| compound | space group | case | theory | result | measured |
|---|---|---|---|---|---|
| monoclinic CaTe2O5 | P21/c, no. 14 | - | r2SCAN+D4 | lattice constant a 9.402 Å; lattice constant b 5.677 Å; lattice constant c 11.042 Å; cell angle β 115.04 degrees | - |
| rhombohedral MgCd2Hg2S5 | R3m, no. 160 | - | r2SCAN | lattice constant a 4.147 Å; lattice constant c 50.64 Å; density 5.355 g/cm³; mean distance to the nearest neighbour 2.522 Å; shortest distance from Mg to its first shell of neighbours 2.445 Å; longest distance from Mg to its first shell of neighbours 2.488 Å | - |
| tetrataenite (NiFe) | - | Bi atom occupying a Fe lattice site, 1 in 16 | r2SCAN | lattice constant a 2.548 Å; lattice constant c 3.564 Å; mean distance from the doped site to its 12 nearest neighbours 2.646 Å; change in volume per atom 3.630 % | - |
| jamesonite (Pb4FeSb6S14) | - | - | r2SCAN0 | lattice constant a 4.149 Å; lattice constant b 19.352 Å; lattice constant c 15.628 Å; cell angle β 92.25 degrees | - |
| TiMo2AlC2 | P63/mmc | - | r2SCAN | lattice constant a 2.987 Å; lattice constant c 18.75 Å; density 6.664 g/cm³; mean distance to the nearest neighbour 2.231 Å | a = 2.997, c = 18.661 Å (powder XRD) |
| Sc3InAlN5 | R3m | - | r2SCAN | lattice constant a 3.162 Å; lattice constant c 38.36 Å; density 5.199 g/cm³; mean distance to the nearest neighbour 2.210 Å; shortest distance from In to its first shell of neighbours 2.292 Å; longest distance from In to its first shell of neighbours 2.293 Å | - |
| trigonal ZrPdSi | P31m, no. 157 | Ga atom occupying a Si lattice site (next to 6 Pd and 3 Zr), 1 in 9 | r2SCAN | lattice constant a 6.638 Å; lattice constant c 3.905 Å; mean distance from the doped site to its 9 nearest neighbours 2.668 Å; change in volume per atom 0.496 % | - |
| trigonal TiSnTaS6 | P3m1, no. 156 | -0.5% uniaxial strain along [11-20] | r2SCAN+D3(BJ) | lattice constant a 3.480 Å; lattice constant c 17.58 Å; density 4.878 g/cm³; mean distance to the nearest neighbour 2.478 Å; shortest distance from Ti to its first shell of neighbours 2.431 Å; longest distance from Ti to its first shell of neighbours 2.440 Å | - |
| chalcopyrite AgGaS2 | I-42d | Nb substituting for Ag, 1 in 8 | r2SCAN | lattice constant a 5.698 Å; lattice constant c 10.64 Å; mean distance from the doped site to its 4 nearest neighbours 2.400 Å; change in volume per atom 0.469 % | - |
| trigonal Sn3S5Se | P31m, no. 157 | -1.5% biaxial strain in the (0001) plane | r2SCAN+D3(BJ) | lattice constant a 6.289 Å; lattice constant c 6.084 Å; density 4.745 g/cm³; mean distance to the nearest neighbour 2.565 Å; shortest distance from Sn to its first shell of neighbours 2.551 Å; longest distance from Sn to its first shell of neighbours 2.666 Å | - |
| trigonal TaMoSe2Te2 | P3m1, no. 156 | -0.8% biaxial strain in the (0001) plane | r2SCAN+rVV10 | lattice constant a 3.468 Å; lattice constant c 13.64 Å; density 8.068 g/cm³; mean distance to the nearest neighbour 2.624 Å; shortest distance from Mo to its first shell of neighbours 2.554 Å; longest distance from Mo to its first shell of neighbours 2.717 Å | - |
| EuFe5 | P6/mmm | - | PBEsol | lattice constant a 4.956 Å; lattice constant c 3.867 Å; density 8.706 g/cm³; mean distance to the nearest neighbour 2.481 Å; mean distance from Eu to its 18 nearest neighbours 3.049 Å | - |
| rhombohedral MnNiSTe | R3m, no. 160 | - | r2SCAN+rVV10 | lattice constant a 3.900 Å; lattice constant c 18.62 Å; density 5.551 g/cm³; mean distance to the nearest neighbour 2.326 Å; mean spacing of the layers 6.207 Å | - |
| tetragonal Sc3ZrCu2 | P4/mmm, no. 123 | -1.2% biaxial strain in the (001) plane | r2SCAN | lattice constant a 3.187 Å; lattice constant c 11.20 Å; density 5.155 g/cm³; mean distance to the nearest neighbour 2.855 Å; shortest distance from Cu to its first shell of neighbours 2.785 Å; longest distance from Cu to its first shell of neighbours 2.794 Å | - |
| In3Al2B2N7 | I4mm | - | r2SCAN | lattice constant a 3.249 Å; lattice constant c 27.54 Å; density 5.921 g/cm³; mean distance to the nearest neighbour 1.773 Å; shortest distance from B to its first shell of neighbours 1.349 Å; longest distance from B to its first shell of neighbours 1.524 Å | - |
| cubic TaNb | Fd-3m, no. 227 | - | PBEsol | lattice constant a 6.555 Å; density 12.92 g/cm³; mean distance to the nearest neighbour 2.838 Å | - |